First-principles data

r2SCAN+rVV10 predicts that TlGeF₃ (P2₁/m, #11) has an E_hull of 75 meV/atom, a cohesive energy of 3.98 eV per atom, a D_calc of 5.98 g/cm3 and a heat of formation with spin-orbit effects included of -2.125 eV per atom.
r²SCAN predicts that Ba₂AgCuSe₂F₂ (P-4m2, #115) has an E_hull of 27 meV/atom, a cohesive energy of 4.45 eV per atom and a D_calc of 6.19 g/cm3.
r²SCAN gives Sr₇GeN₆ (Pbcn, #60) an E_hull of 0.0 meV/atom, a cohesive energy of 3.99 eV per atom and a D_calc of 4.87 g/cm3.
r²SCAN predicts that Rb2AuF4 (P4/mmm) has an E_hull of 49 meV/atom, a cohesive energy of 3.37 eV per atom, a D_calc of 4.87 g/cm3 and a heat of formation with spin-orbit effects included of -2.164 eV per atom.
r²SCAN gives RbLiSeO4 (P63) an E_hull of 0.0 meV/atom, a cohesive energy of 3.88 eV per atom and a D_calc of 3.38 g/cm3.
r2SCAN+rVV10 predicts that NaCu2RuCl8 (P-1) has an E_hull of 44 meV/atom, a cohesive energy of 3.21 eV per atom and a D_calc of 3.35 g/cm3.
r2SCAN+rVV10 predicts that ZnSb₂H₄F₁₆ (P-1, #2) has an E_hull of 0.0 meV/atom, a cohesive energy of 3.58 eV per atom, a D_calc of 3.92 g/cm3 and a heat of formation with spin-orbit effects included of -2.236 eV per atom.
r2SCAN+rVV10 predicts that C₁₂H₂₈Cs₂MgN₁₂O₂₂ (P-1, #2) has an E_hull of 19 meV/atom, a cohesive energy of 4.62 eV per atom and a D_calc of 2.21 g/cm3.
r2SCAN+rVV10 gives C₁₈H₁₄CuN₈O₈S₂ (P-1, #2) an E_hull of 223 meV/atom, a cohesive energy of 5.07 eV per atom and a D_calc of 1.92 g/cm3.
r2SCAN+U+rVV10 gives Rb₂WBr₆ (C2/m, #12) an E_hull of 0.0 meV/atom and a D_calc of 4.83 g/cm3.
r²SCAN predicts that ordered Rb₀.₅Na₀.₅O₂ (P-1, #2) has an E_hull of 37 meV/atom, a cohesive energy of 3.06 eV per atom and a D_calc of 2.82 g/cm3.
Experiment gives KBF4 (Pnma) a density of 2.5 g/cm³ (avogadrite). r²SCAN gives avogadrite (KBF₄) an E_hull of 0.0 meV/atom, a cohesive energy of 5.01 eV per atom and a D_calc of 2.60 g/cm3.
r2SCAN+rVV10 predicts that C₁₅H₁₂N₄O₄S (P-1, #2) has an E_hull of 317 meV/atom, a cohesive energy of 5.05 eV per atom and a D_calc of 1.58 g/cm3.
r²SCAN predicts that CaHf₁₅O₃₁ (P1, #1) has an E_hull of 62 meV/atom, a cohesive energy of 7.67 eV per atom, a D_calc of 9.88 g/cm3, a heat of formation with spin-orbit effects included of -3.719 eV per atom and a spin-orbit-corrected cohesive energy E_coh of 7.56 eV per atom.
r2SCAN+rVV10 gives PbCdInCl₅ (C2/c, #15) an E_hull of 99 meV/atom, a cohesive energy of 2.95 eV per atom, a D_calc of 4.06 g/cm3 and a heat of formation with spin-orbit effects included of -1.202 eV per atom.
r2SCAN+rVV10 gives Rb₂TlBi (P2₁/m, #11) an E_hull of 0.0 meV/atom, a cohesive energy of 2.03 eV per atom, a D_calc of 5.42 g/cm3 and a heat of formation with spin-orbit effects included of -0.417 eV per atom.
r²SCAN gives Ba3CeHf2O9 (P-3m1) an E_hull of 20 meV/atom, a cohesive energy of 6.78 eV per atom, a D_calc of 7.51 g/cm3 and a heat of formation with spin-orbit effects included of -3.558 eV per atom.
r²SCAN gives RbVO₂(SO₄) (P2₁2₁2₁, #19) an E_hull of 0.0 meV/atom, a cohesive energy of 4.91 eV per atom and a D_calc of 3.25 g/cm3.
r2SCAN+rVV10 predicts that CsNb₄Br₁₁ (Pmma, #51) has an E_hull of 0.0 meV/atom, a cohesive energy of 3.99 eV per atom and a D_calc of 5.30 g/cm3.
r²SCAN gives AcGaRuO₆ (P-31c, #163) an E_hull of 42 meV/atom, a cohesive energy of 5.35 eV per atom, a D_calc of 6.67 g/cm3 and a heat of formation with spin-orbit effects included of -2.046 eV per atom.
r²SCAN gives Np₂BrF₆ (C2/m, #12) an E_hull of 41 meV/atom, a cohesive energy of 5.43 eV per atom, a D_calc of 7.68 g/cm3 and a heat of formation with spin-orbit effects included of -3.702 eV per atom.
r²SCAN predicts that Y3BiRu4O14 (R-3m) (remark: One compound that might be among its lowest competing phases, Bi15Ru16O55 (from the Materials Project, space group Cm, with 172 atoms in its primitive cell), went uncalculated, so the energy above the hull may be too low) has an E_hull of 4 meV/atom.
r²SCAN gives NiRhBO₅ (Cc, #9) an E_hull of 169 meV/atom, a cohesive energy of 5.13 eV per atom and a D_calc of 5.49 g/cm3.
r2SCAN+rVV10 predicts that Rb10Se4S (I4/m) has an E_hull of 4 meV/atom, a cohesive energy of 2.73 eV per atom and a D_calc of 3.21 g/cm3.